DFT results

SrCa3Cu2Sb2 [P-4m2] by SevenNet-l3i5+D3(BJ) (machine-learned potential) -> enthalpy of formation -0.5 eV per atom
Li4Ta3NbO12 [R3] by GW (G₀W₀@r²SCAN) -> calculated band gap Eg 5.6 eV; vs experiment: LiNb0.25Ta0.75O3 (alloy, R3c): band gap = 4.18 eV (diffuse reflectance)
CdZn4S5 [I-4] by r2SCAN -> density 4.31 g cm⁻³, energy above the convex hull of competing phases 7 meV per atom, cohesive energy (E_coh) 3.11 eV per atom
Ba2CuIrO6 [I4/mmm] by r2SCAN -> energy above the ground-state hull 14 meV per atom, cohesive energy (E_coh) 5.01 eV per atom, density 7.83 g cm⁻³, SOC-corrected formation energy -1.802 eV per atom
chalcopyrite CuBSe2 [I-42d], Be on B's site, in the growth that favours it most by r²SCAN with HSE06 band edges -> formation energy (charge 0, Fermi level at VBM) 0.44 eV, formation energy (charge -1, Fermi level at VBM) 0.51 eV
HgZnTe2 [R3m] by r²SCAN+rVV10 -> effective mass of holes in the a–b plane 0.31 m_e, hole effective mass along the c axis 1.2 m_e
BaCr2(P2O7)2 [P-1], temperature: 600 K by r²SCAN+U -> heat-carrier mean free path (median) 8.5 nm, median phonon group velocity (heat-carrying modes) 2.8 km s⁻¹, median lifetime of heat-carrying phonons 3.2 ps
BaMg2(PO4)2 [R-3] by r2SCAN -> E(VB) − E(VB−1) 0.00 eV
ScNi4P2 [P4_2/mnm] by r2SCAN -> unscreened intraband plasma energy 2.92 eV, smallest principal value of unscreened ħω_p 2.68 eV, lowest-energy plasmon 19.49 eV, plasmonic quality factor −ε1/ε2 at 633 nm 0.36, total solar absorptance of an opaque surface 42 %, T_lum (film thickness 10 nm) 38 %
LaAlTeO6 [P-31c] by HSE06 -> calculated band gap Eg 5.6 eV
Ga6Al2Se5S3 [P3m1] by r²SCAN+D3(BJ) -> calculated band gap Eg 1.3 eV
La2Rh3Ir2B4 [Fmmm] by r2SCAN -> number of electrons in occupied 5d states per Ir atom 7.7, Ir 5d-band center vs. EF (occupied states) -4.34 eV, number of electrons in occupied 2p states per B atom 2.4, B 2p-band center vs. EF (occupied states) -4.39 eV
TaN(10-10) (P-6m2) on top of hexagonal MoTe2(0001) by r²SCAN+rVV10 -> smallest cross-interface atomic separation 3.35 angstrom, interfacial dipole energy 0.50 eV
MgFeRh [P4/nmm] by r2SCAN (remark: metallic, and in good metals electrons carry most of the heat) -> B/G ratio 1.45, longitudinal elastic wave velocity (vl) 5.19 km s⁻¹, shear sound velocity 3.11 km s⁻¹, vm 3.44 km s⁻¹, Debye temperature TD 416 K, κL,min 1.0 W m⁻¹ K⁻¹
orthorhombic CoAsS(010) on top of tetragonal ZrO2(001) by r²SCAN+rVV10 with HSE06 band edges -> Ev(CoAsS) - Ev(ZrO2) 2.70 eV, Ec(CoAsS) - Ec(ZrO2) -1.20 eV
InP/GaP1−xSbx (x = 0.75) interface grown on InP(001) by HSE06 + SOC -> Ec(GaP0.25Sb0.75) - Ec(InP) 0.433 eV, Ev(InP) - Ev(GaP0.25Sb0.75) -0.959 eV, calculated energy gap of InP 1.384 eV, calculated energy gap of GaP0.25Sb0.75 0.858 eV
Zn4O3S [I-42m], (110)-oriented surface, outermost layer Zn2OS, subsurface Zn, from the bulk band edges by HSE06 -> surface EA 5.0 eV
HfSiO glass (atomic ratio Hf:Si:O = 16.7:16.7:66.7), substitutional lead on the hafnium site by HSE06 (remark: this method missed its lab check; a learned potential made the glass; only 3 of 6 sites gave a value) -> σ of the vertical level E − EV over sites, q = +1 → 0 0.23 eV
K3ZnB5O10 [P2_1/c] by r2SCAN -> number of electrons in occupied 3p states per K atom 6.0, K 3p-band center vs. VBM (occupied states) -11.26 eV, number of electrons in occupied 3d states per Zn atom 9.9, Zn 3d-band center vs. VBM (occupied states) -3.66 eV, number of electrons in occupied 2p states per B atom 1.1, B 2p-band center vs. VBM (occupied states) -4.74 eV
C16H12Cl2OS [P2_1] by r²SCAN+rVV10 -> mean Bader charge on carbon atoms 0.04 e, mean Bader charge on hydrogen atoms 0.08 e, mean Bader charge on oxygen atoms -1.19 e, mean Bader charge on sulfur atoms 0.14 e, mean Bader charge on chlorine atoms -0.24 e
TiGeSi [C2/c], (010) surface, ending in Ge over Ti by r2SCAN -> specific surface energy 1.4 J/m^2
Y3AuC [Pnma] by r2SCAN -> Drude plasma energy ħΩ_p 1.68 eV, root-mean-square Fermi velocity 1.80 ×10⁵ m/s, electrical resistivity times electron MFP 34.6 ×10⁻¹⁶ Ω m², ωp,min 1.37 eV, plasma frequency along the direction where it is highest 1.91 eV, resistivity × MFP along the best axis 29.5 ×10⁻¹⁶ Ω m²
Cs2KAsCl6 [Fm-3m] by r²SCAN+rVV10 -> mean Bader charge on cesium atoms 0.89 e, mean Bader charge on potassium atoms 0.83 e, mean Bader charge on arsenic atoms 1.39 e, mean Bader charge on chlorine atoms -0.67 e
Sr2NF [Fd-3m], conduction electrons by HSE06 + SOC -> maximum PF/τ at 600 K with a Seebeck coefficient of at least 100 μV/K in magnitude 6.8 ×10¹⁰ W/(m K² s), maximum PF/τ at 900 K with a Seebeck coefficient of at least 100 μV/K in magnitude 16 ×10¹⁰ W/(m K² s)
α-SrSiO3 [C2/c] by r2SCAN -> root-mean-square displacement of strontium atoms along a at 298 K 0.084 angstrom, square root of the b-axis mean-square displacement of Sr at 298 K 0.085 angstrom, rms thermal displacement of Sr atoms parallel to c at 298 K 0.079 angstrom, root-mean-square displacement of silicon atoms along a at 298 K 0.074 angstrom, square root of the b-axis mean-square displacement of Si at 298 K 0.074 angstrom, rms thermal displacement of Si atoms parallel to c at 298 K 0.069 angstrom
Sc3Ru3GeSi2 [P-62m] by r2SCAN -> unscreened intraband plasma energy 2.68 eV, smallest principal value of unscreened ħω_p 0.87 eV, lowest-energy plasmon 19.06 eV, total solar absorptance of an opaque surface 46 %, T_lum (film thickness 10 nm) 26 %, energy width ΔE of the hyperbolic window 0.19 eV
HfMoCo4Zn2 [P4/mmm], double counting: fixed, bands: pbesol, kelvin: 600 by PBEsol+DMFT at 600 K with a fixed double counting, paramagnetic -> DMFT bandgap Eg in the PM phase 0.0 eV, DFT+DMFT mass enhancement factor 1.72, Sommerfeld coefficient γ per formula unit from DMFT 42.2 mJ/(mol K²), largest long-lived local moment along one axis in paramagnetic DMFT 0.42 μB, max. local √⟨m_z²⟩ (DMFT) 1.75 μB
Ag2CuAsO4 [P1], substitutional platinum on the silver site by r²SCAN, against HSE06's band edges -> donor ionisation energy (EC − ED) 0.40 eV, depth of the deepest CTL from the closest band edge 0.40 eV, defect-related photoluminescence (PL) peak energy 0.38 eV, classical carrier capture barrier ΔEb 0.11 eV
ScNi5 [P6/mmm] by r²SCAN + SOC -> magnetocrystalline anisotropy constant 0.27 MJ/m³, magnetic anisotropy energy (MAE) 0.026 meV per magnetic atom, anisotropy field Ba 2.4 T, hardness parameter κ 2.07, theoretical maximum energy product 16 kJ/m³, total spin magnetisation (μ₀M_spin) 0.28 T
ScAg4/β-Ga2O3(001) interface by r2SCAN -> interfacial energy -2.40 J/m^2
HgZnSeTe [Pmn2_1], (100)-oriented surface, 4.3 Å slab by r²SCAN+SOC -> surface EA 3.6 eV
Fe(SeO3)F [P21/c] by r²SCAN+U -> per-axis rms displacement of Fe atoms from equilibrium at 0 K 0.041 angstrom, per-axis rms displacement of Se atoms from equilibrium at 0 K 0.039 angstrom, per-axis rms displacement of O atoms from equilibrium at 0 K 0.061 angstrom, per-axis rms displacement of F atoms from equilibrium at 0 K 0.061 angstrom